Calculations on monoclinic IrP2 [C2/c] with HSE yield a calculated least direct gap of 1.76 eV.
Calculations on hexagonal perovskite Nb4Ba5O15 with GGA-PBEsol yield a lowest optical phonon at the zone centre (negative if imaginary) of 65.39 cm⁻¹.
Calculations on Ge substituting for O (next to 1 Sn and 2 Ti) in Sn2TiO4 [P42/mbc] (1 in 16) with HSE yield a lattice constant c of 6.028 Å, a mean distance from the doped site to its 3 nearest neighbours of 2.710 Å and a change in volume per atom of 6.055 %.
Calculations on monoclinic KAsOF4 [P21/c] with r²SCAN yield a volume of 14.2 Å³ per atom. As measured, it has a volume of 14.38 Å³/atom (diffraction).
Calculations on Fe on the Li site in monoclinic Li4SeO5 [C2/c] (frac. coords [0.2, 0.34, 0.15], Wyckoff symbol 8f) with r2SCAN with HSE06 band edges (remark: further charges may be stable) yield a zero phonon line (electron capture at charge +2) of 3.02 eV, a relaxation energy (electron capture at charge +2) of 0.77 eV, a mean phonon energy (electron capture at charge +2) of 78 meV, a lower bound on the Huang Rhys factor (electron capture at charge +2) of 9.8, a classical barrier to nonradiative capture (electron capture at charge +2) of 1.65 eV and an emission peak if radiative (electron capture at charge +2) of 2.25 eV.
With r2SCAN+rVV10, we obtain for C20H28Cu3N4O16 [P-1] an electrons per atom (filled shells, C 2p) of 2.5, a band centre from the valence band top (filled shells, C 2p) of -6.01 eV, an electrons per atom (filled shells, O 2p) of 4.8 and a band centre from the valence band top (filled shells, O 2p) of -4.73 eV.
Calculations on B20 RhSi with r2SCAN+SOC (remark: The undoped crystal's own electrons and holes change the coefficient by 10 μV/K or more up to 10²¹ per cm³ at 300 K, up to 10²¹ at 600 K and up to 10²¹ at 900 K, and the second set's often at heavier doping and lower temperature too. Those values hang on the overlap, and on giving electrons and holes the same relaxation time. HSE06 gives these bands no gap) yield a undoped conductivity over relaxation time (300 K) of 42 ×10¹⁸ per Ω m s, a undoped conductivity over relaxation time (600 K) of 47 ×10¹⁸ per Ω m s and a undoped conductivity over relaxation time (900 K) of 54 ×10¹⁸ per Ω m s.
Calculations on orthorhombic Ga4FeSr [Pmma] with r²SCAN yield a mean Bader basin volume (Sr) of 19.3 Å³, a mean Bader basin volume (Fe) of 14.8 Å³ and a mean Bader basin volume (Ga) of 20.2 Å³.
With r2SCAN+U, we obtain for orthorhombic CuAtO4H [Pnma] an energy above hull of 0.0 meV/atom, a density of 6.76 g/cm³ and a formation energy with spin-orbit coupling of -0.627 eV/atom.
Calculations on trigonal ReWS3Te [P3m1] ([0001], [1-100] shear strain component = +1.12%) with HISS yield a density of states within about 0.2 eV of the Fermi level of 0.343 states/eV per atom.
Calculations on a (001)-oriented cubic GaCo4Se8 surface [F-43m] (5.0 Å slab) with r2SCAN+rVV10 yield a density of states within about 0.2 eV of the Fermi level of 0.840 states/eV per atom.
Calculations on a sheet of Hf2SSe3 [Pmn21] (2 layers) with HSE06+D3 yield a cleavage energy of 0.24 J/m².
Calculations on monoclinic Sc(HPO4)(H2PO4)·H2O [P21/c] with r2SCAN shifted to the HSE06 gap yield a refractive index at 589 nm (at 24° from c) of 1.57, a refractive index at 589 nm (along b) of 1.59 and a refractive index at 589 nm (at 30° from a) of 1.60.
Calculations on orthorhombic RhZrP [Pnma] with HSE06+SOC yield a undoped conductivity over relaxation time (c, 300 K) of 16 ×10¹⁸ per Ω m s, a undoped conductivity over relaxation time (c, 600 K) of 23 ×10¹⁸ per Ω m s and a undoped conductivity over relaxation time (c, 900 K) of 31 ×10¹⁸ per Ω m s.
With r²SCAN, we obtain for cubic Au2AgMn [Fm-3m] a net magnetic moment of 0.00 μB per atom.
Calculations on monoclinic MnAgBr4 [C2/m] with r2SCAN+U+rVV10 yield a volume of 26.9 Å³ per atom.
With r2SCAN with HSE06 band edges, we obtain for F on O's site in orthorhombic-I HfO2 [Pbca] (site 8c at 0.13 0.71 0.37) a unpaired electrons (charge +1) of 0.00, a unpaired electrons (charge 0) of 1 and a unpaired electrons (charge -1) of 0.00.
With r²SCAN, we obtain for monoclinic SnSi29N40 [Pm] a density of 3.35 g/cm³, an energy above competing phases of 20 meV/atom and a cohesive energy of 5.94 eV/atom.
Calculations on orthorhombic CuGdPbSe3 [Cmcm] with r2SCAN+rVV10 yield a net magnetic moment of 0.00 μB per atom.
Calculations on trigonal Sn6Au3Pd [P3m1] with r²SCAN yield an elastic constant (C11) of 108 GPa, an elastic constant (C12) of 72.6 GPa, an elastic constant (C13) of 65.5 GPa, an elastic constant (C33) of 123 GPa, an elastic constant (C44) of 14.0 GPa and an elastic constant (C14) of -0.4 GPa.
Calculations on tetragonal Al2FeCr3 [P4mm] with r²SCAN yield an interband ε2 (0.5 eV) of 37, an interband ε2 (0.75 eV) of 41, an interband ε2 (1 eV) of 27, an interband ε2 (1.25 eV) of 28, an interband ε2 (1.5 eV) of 25 and an interband ε2 (2 eV) of 25.
With HSE, we obtain for a (001)-oriented orthorhombic PdLa2As surface [Cmcm] (8.7 Å slab) a work function of 2.90 eV.
Calculations on cubic RuVP [F-43m] with PET-MAD-S 1.6 (machine-learned potential) yield a bulk modulus of 199 GPa.
Calculations on LiCuO [I4/mmm] (at 300 K) with r²SCAN yield a frequency below which heat is carried in 100 nm grains (50%) of 75 cm-1 and a frequency below which heat is carried in 100 nm grains (90%) of 249 cm-1.
With HSE, we obtain for a (101)-oriented orthorhombic SmSeO3Cl surface [Pnma] (top layer O, then Se, from the bulk band edges) (remark: 4f levels left out) a surface ionization energy of 8.49 eV.
Calculations on a (10-13)-oriented hexagonal GaZr4N2 surface [P63/mmc] with GGA-PBEsol yield a work function of 3.81 eV.
With r²SCAN, we obtain for La3Zr7Ir4 [C2/m] a states at the Fermi level per eV per atom of its element (La 5d) of 0.87, a states at the Fermi level per eV per atom of its element (La 4f) of 0.094, a states at the Fermi level per eV per atom of its element (Zr 4d) of 0.97 and a states at the Fermi level per eV per atom of its element (Ir 5d) of 0.25.
Calculations on orthorhombic PdNi2Y2 [Immm] with r²SCAN yield a mean interband ε2 from 800 to 2500 nm of 33.
Calculations on Li2ZnSiO4 [P21/c] with HSE yield a calculated least direct gap of 5.85 eV and a calculated band gap with spin-orbit coupling of 5.84 eV.
With r²SCAN, we obtain for monoclinic GaInPAs [Pm] a formation energy of -0.40 eV per atom.
Calculations on a (010)-oriented orthorhombic BiSc5 surface [Cmmm] (7.0 Å slab) with GGA-PBEsol yield a density of states within about 0.2 eV of the Fermi level of 2.819 states/eV per atom.
With r2SCAN+rVV10 with HSE06 band edges, we obtain for the MgBr2(0001)/CdTe(100) interface, lattice match 2 a valence offset (film less substrate) of -2.88 eV and a conduction offset (film less substrate) of 1.29 eV.